According to DFT-r2SCAN, Mn2Al3Si (C2, #5) has a modulus of rigidity of 72 GPa and an E of 178 GPa.
At the TM level, Al3BP3Sb (P3m1) (at 4 GPa) shows an average volume per atom of 18.9 Å³ per atom.
At the r2SCAN+rVV10 level, PbTiO3 (R-3, #148) (at 300 K) shows a median group velocity of heat-carrying phonons along the direction of lowest thermal conductivity of 1.0 km/s and a median τph (heat carriers, lowest-κ direction) of 20 ps.
At the vdW-DF2 level, CsNCO (R3m, #160) shows an electron effective mass of 0.61 m0.
At the r2SCAN+rVV10 level, orthorhombic SrZrO3 (Pnma, #62) shows a density of 5.47 g cm⁻³, a decomposition energy (negative if stable) of -41 meV/atom and a cohesive energy of 6.95 eV per atom. Measurements on it find a density of 5.48 g/cm³.
According to r2SCAN+rVV10, SbI3Cl8 (P-1, #2) has a mean Bader effective charge QB of Sb of 2.34 e, a mean Bader effective charge QB of I of 0.46 e and a mean Bader effective charge QB of Cl of -0.46 e.
According to DFT-PBEsol, LaCu5 (F-43m) (remark: without LO-TO splitting) has a highest-frequency Γ mode without LO–TO splitting of 279 cm-1.
At the r2SCAN + SOC level, Li3LaY2Te6 (C2/m) shows a spin-splitting energy ΔE (VB) of 0.00 meV, a linear-in-k valence-band spin-splitting parameter of 0.00 eV Å, a conduction-band spin splitting of 0.00 meV and a spin-splitting coefficient α for conduction electrons of 0.00 eV Å.
At the r2SCAN+rVV10 level, Ba3PdAs2 (Pnma, #62) shows a first-neighbor distance r(Pd–As) of 2.73 Å, a first-neighbor distance r(Ba–Pd) of 3.15 Å and a first-neighbor distance r(Ba–As) of 3.24 Å.
According to DFT-r2SCAN, La2PtCuGe2 (P-6m2, #187) has a Cu NQCC (absolute value) of 33.4 MHz and a highest zero-field quadrupole resonance frequency of the Cu nuclei of 16.7 MHz.
According to LAK, Nb incorporated on the W sublattice in ordered Mo0.5W0.5O3 (P4mm, #99) (1 in 4) (remark: doubtful: it includes the strain energy of another functional's geometry) has a ΔE_sub of -0.15 eV.
According to DFT-r2SCAN, Ba2Fe2OS2F2 (I4/mmm, #139) has a volume magnetization μ0M of 0.00 T and a ferromagnetic stabilization energy relative to the lowest competing magnetic order of -55 meV per magnetic atom.
According to DFT-r2SCAN, Cu4NiAg (Amm2, #38) has an average volume per atom of 12.3 Å³ per atom.
According to r2SCAN+rVV10 with HSE06 band edges, V on Ga's site in BiIn2GaS6 (P21/m) (in the growth that favours it most) has a ΔHf (EF = E_VBM + Eg/2) of 1.01 eV.
At the DFT-r2SCAN level, Ba3Y2TcO9 (P-3m1, #164) shows an O 2p orbital occupancy per atom of 5.0 and a DOS-weighted average of E − EF over occupied O 2p states of -2.97 eV.
According to DFT-r2SCAN, ScHfN (P3m1, #156) has a theoretical electronic band gap of 0.00 eV.
At the DFT-r2SCAN level, Mg4LaCd (P4/mmm, #123) shows a formation energy from the elements of -0.09 eV per atom.
At the evGW0 level, wurtzite MgS (P63mc, #186) shows a theoretical electronic band gap of 5.82 eV.
According to DFT-PBEsol, InAlP2 (P-4m2) has a lowest optical phonon frequency at Γ (imaginary shown as negative) of 96.49 cm-1, an average high-frequency dielectric constant of 9.543 and a n∞ (orientational average) of 3.089. When InAlP2 (alloy, F-43m) is measured, the refractive index is 2.9251 (film, at 1735.21 nm, spectroscopic ellipsometry at 1.735 µm).
At the DFT-r2SCAN level, Hf2Fe3Ir (R-3m) shows an interband contribution to ε2 at 0.5 eV of 47, an interband contribution to ε2 at 0.75 eV of 43, an interband contribution to ε2 at 1 eV of 31, an interband contribution to ε2 at 1.25 eV of 29, an interband contribution to ε2 at 1.5 eV of 33 and an interband contribution to ε2 at 2 eV of 30.
According to DFT-HSE06, Mg3PBr3 (Pm-3m, #221) has a lowest optical phonon frequency at Γ (imaginary shown as negative) of 63.25 cm-1.
At the r2SCAN+rVV10 level, Rb2AgAcBr6 (P21/c, #14) shows a distance to the convex hull of 67 meV/atom, a cohesive energy of 3.56 eV per atom, a density of 4.59 g cm⁻³ and a formation energy with SOC of -1.797 eV per atom.
According to DFT-r2SCAN, amorphous Hf44Al23Ta18Zr15 oxide (remark: a learned potential made the glass) has a low-frequency dielectric constant of 17.4.
According to r2SCAN+rVV10, C12H22Br2MgN10O6 (P-1, #2) has a Br NQCC (absolute value) of 37.5 MHz and a highest zero-field quadrupole resonance frequency of the Br nuclei of 20.2 MHz.